The first ionization potential of tantalum is 7.55 eV.

What is the first ionization potential of tungsten? It is 7.86 eV.